DFT results

| formula | space group | case | functional | remark | result | lab value |
|---|---|---|---|---|---|---|
| In4PSb3 | R3m | - | HSE12s | - | V/N 32.5 A^3/atom | - |
| Rb2Cd(SeO3)2 | R-3m | - | r2SCAN meta-GGA | - | V/N 17.1 A^3/atom | volume 17.07 Å³/atom (298 K, diffraction) |
| Si with an a-Si0.9Ge0.1O2 overlayer | - | - | r2SCAN meta-GGA | a learned potential made the glass; this method failed its lab check | mass density of the insulator 2.433 g/cm3; ε_inf (insulator) 2.197 | - |
| Cu4ZnAl | C2/m | biaxial ε_∥ = -0.75%, (100) plane | r2SCAN meta-GGA | doubtful: it relaxed to a cell whose proportions differ from the given one's by over 8% | lowest optical phonon frequency at Γ (imaginary shown as negative) 108.4 cm-1 | - |
| Ba3Ru2Sn7 | Cmmm | - | r2SCAN meta-GGA | - | partial DOS of Ba 5d states at E_F per eV and Ba atom 0.48; partial DOS of Ru 4d states at E_F per eV and Ru atom 0.86; partial DOS of Sn 5s states at E_F per eV and Sn atom 0.046; partial DOS of Sn 5p states at E_F per eV and Sn atom 0.45 | - |
| MgNbNi2 | Fm-3m | - | PET-OMat-S (machine-learned potential) | - | lowest optical phonon frequency at Γ (imaginary shown as negative) 112.4 cm-1 | - |
| Ti2AuSi2 | P4/mbm | - | r2SCAN meta-GGA | - | interband ε_2 at 0.5 eV 41; interband ε_2 at 0.75 eV 32; interband ε_2 at 1 eV 28; interband ε_2 at 1.25 eV 27; interband ε_2 at 1.5 eV 24; interband ε_2 at 2 eV 22 | - |
| Pb3CdS4 | R-3m | - | r2SCAN+rVV10 | - | bulk modulus B 66 GPa | - |
| MnInO3 | P63cm | - | r2SCAN+U | - | √⟨u²⟩ per Cartesian component for Mn at 0 K 0.039 Å; √⟨u²⟩ per Cartesian component for In at 0 K 0.033 Å; √⟨u²⟩ per Cartesian component for O at 0 K 0.054 Å | - |
| RbBiSe2 | R-3m | - | HSE06 hybrid DFT | - | computed smallest direct gap 2.12 eV | - |
| Ba2Au7Ga | P-4m2 | - | r2SCAN meta-GGA | - | bare Drude plasma energy 4.13 eV; minimum principal-axis bare plasma energy ħω_p,min 2.70 eV; lowest plasmon energy 19.40 eV; plasmonic figure of merit −ε′/ε″ at 633 nm 0.32; α_s (opaque sample) 40 %; visible transmittance T_vis at a film thickness of 10 nm 33 % | - |
| Y4In | C2/m | - | r2SCAN meta-GGA | - | resistivity–mean free path product along the worst axis 52.1 ×10⁻¹⁶ Ω m²; spin polarisation of the current 38 % | - |
| zirconium monotelluride | I41md | - | r2SCAN meta-GGA | - | density ρ 7.47 g/cm3; formation energy ΔE_cp relative to the most competing phases 13 meV/atom; cohesion energy 5.01 eV per atom; total density of states (TDOS) at E_F 0.06 per eV per atom | - |
| Fe3Ni2 | R-3m | - | r2SCAN meta-GGA | - | absorption cross section per particle volume (C_abs/V) for a small sphere immersed in water, 400 to 700 nm 15 μm²/μm³; absorption cross section per particle volume (C_abs/V) for a small sphere immersed in water, 700 to 1350 nm 5.0 μm²/μm³ | - |
| alpha-tetraphosphorus tetrasulfide | C2/c | - | r2SCAN+rVV10 | - | effective mass m_n* for electrons 4° away from [10−1] 1.3 m_e; effective mass m_n* for electrons 2° away from [101] 1.9 m_e; effective mass of electrons along the crystallographic b axis 2.8 m_e | - |
| MgTi4(PO4)6 | R-3 | holes | r2SCAN + spin-orbit coupling | - | S (600 K, doping 1e+18 cm⁻³) 685 μV/K; S (600 K, doping 1e+19 cm⁻³) 487 μV/K; S (600 K, doping 1e+20 cm⁻³) 289 μV/K; S (600 K, doping 1e+21 cm⁻³) 96 μV/K | - |
| Na3Er3TeS8 | R-3m | - | r2SCAN meta-GGA | 4f levels left out | convex hull distance ΔE_hull 17 meV/atom; density ρ 4.49 g/cm3; E_form (SOC) -1.698 eV per atom | - |
| Ni2Pt | C2/m | - | r2SCAN meta-GGA | - | partial DOS of Ni 3d states at E_F per eV and Ni atom 1.14; partial DOS of Pt 5d states at E_F per eV and Pt atom 0.52 | - |
| Ta3Hg | Pm-3n | - | GGA-PBEsol | - | density ρ 17.16 g/cm3; nearest-neighbor distance averaged over all atoms 2.697 Å; a-axis lattice constant 5.240 Å; average Hg-site bond length (12 nearest neighbors) 2.929 Å | - |
| Ca6PdSb2 | P-62m | - | DFT-LDA | - | DOS near E_F (about ±0.4 eV) 0.594 states/eV per atom | - |
| Re4FeAlB2 | P-6m2 | - | r2SCAN meta-GGA | - | energy lowering from the most stable collinear to a non-collinear spin structure 11.7 meV per magnetic atom; stabilisation energy of non-collinear magnetic order at fixed crystal structure 0.0 meV per magnetic atom; energy gain of noncoplanar order over the lowest coplanar or collinear state 0.0 meV per magnetic atom; energy gain of the lowest magnetic state found (collinear or noncollinear) over the trial's own order 11.7 meV per magnetic atom; angle between the nearest non-collinear spins 120 deg; net magnetic moment per magnetic atom with unconstrained spin directions 0.00 Bohr magnetons | - |
| CoBO3 | R-3c | Va_{B} | r2SCAN with HSE06 band edges | - | trap level E_t − E_v (1-/2-) 2.86 eV; trap depth E_c − E_t (1-/2-) 0.40 eV | - |
| U2RhIn8 | P4/mmm | (100) surface plane, top layer 5 In, then U2RhIn3 and, on the other side, top layer U2RhIn3, then 5 In | r2SCAN meta-GGA | - | surface energy averaged over both terminations 1.06 J m-2; mean direction-averaged surface stress (tensile positive) 1.2 N/m | - |
| Sc2Pt4InAl | P-3m1 | - | r2SCAN meta-GGA | - | Drude plasma energy ħΩ_p 4.52 eV; √⟨v_F²⟩ 4.84 ×10⁵ m/s; λ × ρ_0 13.5 ×10⁻¹⁶ Ω m²; lowest Drude plasma frequency 3.79 eV; maximum plasma frequency 4.85 eV; product of bulk resistivity and mean free path (ρ_0λ) along the optimal axis 12.0 ×10⁻¹⁶ Ω m² | - |